Calculated properties

CsK3Br4 [Pm-3m] was studied in LAK (remark: doubtful: it includes the strain energy of another functional's geometry), where its energy of mixing from KBr and CsBr in the Fm-3m structure equals 45.31 meV/atom.
Within r²SCAN+rVV10, HgRbClF₂ [C2/m, No. 12] is found to have a net moment of 0.0 μB per atom.
Within r²SCAN+rVV10, defect chalcopyrite CdGa2Se4 [I-4] is found to have a density of 5.28 g/cm³, an energy above competing phases of -18 meV/atom and a cohesive energy of 3.33 eV/atom. Experiment gives CdGa2Se4 (I-4) a density of 5.32 g/cm³ (defect chalcopyrite).
A 2D sheet of SnTiSe₄ [P2/m, No. 10] (number of layers: 2) was studied in optB88-vdW (remark: doubtful: the cells may differ in a second way, such as a distortion that only some of them made, so their differences needn't come from the stated change), where its cleavage energy equals 0.4 J/m².
Within r²SCANh, zinc telluride [P6₃mc, No. 186] (under uniaxial strain of +1% in the [0001] direction, other dimensions fixed) is found to have a calculated band gap of 2.4 eV. As measured, unstrained ZnTe (F-43m) has a band gap of 2.2 eV (approximate).
Within RPBE, purple gold [Fm-3m, No. 225] (in the unit cell of AuIn₂) is found to have a density of states within about 0.2 eV of the Fermi level of 0.372 states/eV per atom and a mean Fermi velocity of 10.02 10⁵ m/s.
Bi₂AuK₅ [I4/mcm, No. 140] was studied in r²SCAN+rVV10, where its density equals 4.44 g/cm³ and its cohesive energy equals 2.08 eV/atom.
Within LDA, rock-salt NbC [Fm-3m] is found to have a volume of 11 Å³ per atom. As measured, it has a volume of 11.16 Å³/atom (diffraction).
Within HSE06@PBE, the (10-10) surface of w-BN [P63mc] (19.9 Å film) is found to have a calculated smallest direct gap of 6.229 eV. In experiments on BN (hexagonal layered, P63/mmc), the smallest direct gap is 6.36 eV (film, 300 K, photocurrent excitation spectroscopy).
Within r²SCAN, Al₅Cu₂Mn₉ [I4/mmm, No. 139] is found to have a density of 5.69 g/cm³, a cohesive energy of 3.65 eV/atom and a states at Fermi level of 0.53 per eV per atom.
Within vdW-DF3-opt2, Pb₃GeBr₈ [R-3m, No. 166] is found to have a depth of the polar well of 0.0 meV per atom and a barrier to reversing the polarisation of 0.0 meV per atom.
magnesia [Fm-3m, No. 225] was studied in PBE0@PBE, where its calculated smallest direct gap equals 7.147 eV. When it is measured, the band gap is 7.8 eV (rock-salt, approximate).
hexagonal tungsten monocarbide [P-6m2, No. 187] (uniaxial strain ∥ [0001]: +1.2%) was studied in GGA-PBEsol, where its volume equals 10 Å³ per atom. In the lab, unstrained WC (P-6m2) shows a volume of 10.32 Å³/atom (diffraction).
dibarium nitride [R-3m, No. 166] (pressure: 2 GPa) was studied in r²SCAN, where its lattice constant a equals 3.918 Å, its lattice constant c equals 22.10 Å, its density equals 4.895 g/cm³, its mean distance to the nearest neighbour equals 2.709 Å, its shortest distance from N to its first shell of neighbours equals 2.709 Å and its longest distance from N to its first shell of neighbours equals 2.709 Å. Experiment gives Ba2N (R-3m) at ambient pressure a = 4.029, c = 22.425 Å (293 K).
Ga₂Ir₃Fe₃ [R-3m, No. 166] (double counting: fixed, kelvin: 600) was studied in PBEsol+DMFT at 600 K with a fixed double counting, where its magnetic ions' share of the states at the poorer edge of the gap by DMFT, taken as 0 if there is no gap or a wide band sets it equals 0.0 % and its mean lasting moment of the Fe atoms by DMFT equals 2.4 μB.
Hf₂NaBS₂ [P-3m1, No. 164] was studied in r²SCAN, where its density equals 7.23 g/cm³, its cohesive energy equals 5.74 eV/atom and its states at Fermi level equals 0.16 per eV per atom.
BePd₆Sc [P4/mmm, No. 123] was studied in r²SCAN, where its volume equals 15 Å³ per atom.
Within G₀W₀@r²SCAN, CdCa₂As₂ [Cmc2₁, No. 36] is found to have a least direct gap by G0W0 from r2SCAN of 1.86 eV and an excess of the least direct gap over the band gap by G0W0 from r2SCAN of 0.00 eV. Experimentally, it has a band gap of 1.0 eV (UV/vis absorption).
Within GGA-PBEsol, L12 yttrium trialuminide (remark: doubtful) is found to have a density of states within about 0.2 eV of the Fermi level of 0.307 states/eV per atom.
Within r²SCAN, CoMo₂B₂ [P4/mbm, No. 127] is found to have an energy of formation of -0.4 eV per atom.
phosphorus(III) iodide [R3, No. 146] was studied in r²SCAN+rVV10, where its density equals 4.32 g/cm³, its energy above competing phases equals 9 meV/atom and its cohesive energy equals 2.03 eV/atom. In experiments on PI3 (phase not stated), the density is 4.294 g/cm³ (194 K).
Within GGA-PBEsol, copper(II) pyrovanadate [C2/m, No. 12] is found to have a density of 3.51 g/cm³. Measurements on Cu2V2O7 (β (ziesite), C2/c) find a density of 3.869 g/cm³ (calculated from X-ray cell).
Te₃O₅F₂ [P2₁, No. 4] was studied in HSE, where its calculated least direct gap equals 4.38 eV and its calculated band gap with spin-orbit coupling equals 4.06 eV.
NiTa2S5 [Cmcm] was studied in r²SCAN, where its density equals 5.81 g/cm³, its energy above competing phases equals -17 meV/atom, its cohesive energy equals 5.49 eV/atom and its states at Fermi level equals 0.08 per eV per atom.
Within HSE (33% exact exchange) defect energies in mass action, GaAs:Be ([Be] = 10^19.7 cm⁻³, growth temperature 800 °C, anion share 0.5) (remark: in holes, at the solubility limit) is found to have a log10 of the doping limit per cm³ of 19.95.
Within PBE+D3(BJ), a 2D sheet of LiO₄I [I4₁/a, No. 88] (number of layers: 2) is found to have a cleavage energy of 0.4 J/m².
Within r²SCAN, Pb₃Tl₂Se₄ [R-3m, No. 166] is found to have a density of 8.01 g/cm³, an energy above competing phases of 1 meV/atom and a cohesive energy of 3.13 eV/atom.
Within r²SCAN, YNaAsBr [P4/mmm, No. 123] is found to have a bulk modulus of 44 GPa.
Ru₃Mn [P4/mmm, No. 123] was studied in PET-OMat-S (machine-learned potential), where its lowest optical phonon at the zone centre (negative if imaginary) equals 118.0 cm⁻¹.
Within AMSET (r²SCAN's bands fitted to HSE06's, with spin-orbit coupling), Bi2SeS2 [R-3m] (temperature: 300, bands: hse06, carriers: electrons, doping: 19) is found to have a mobility of electrons at 300 K by AMSET of 142 cm²/(V s), a mobility of electrons at 300 K by AMSET along the second-best axis of 201 cm²/(V s), a share of polar phonons in the pure crystal's scattering of electrons at 300 K of 97 %, a rate at which polar phonons scatter electrons in the pure crystal at 300 K of 56.7 per ps, a conductivity with 10¹⁹ electrons per cm³ at 300 K by AMSET of 371 S/cm and a Seebeck coefficient with 10¹⁹ electrons per cm³ at 300 K by AMSET of -138 μV/K. In the lab, Bi2SeS2 (Pnma) shows an electron mobility of 21.1 cm²/(V s) (polycrystal, 99% dense, 6e+18 carriers per cm³, 295 K, Hall mobility, van der Pauw Hall effect).
Within r²SCAN, BaTiWO6 [P312] is found to have a net moment of 0.0 μB per atom.
Ga₂Yb [P6₃/mmc, No. 194] was studied in GGA-PBE, where its volume equals 21 Å³ per atom. Experiment gives it a volume of 20.60 Å³/atom (293 K, diffraction).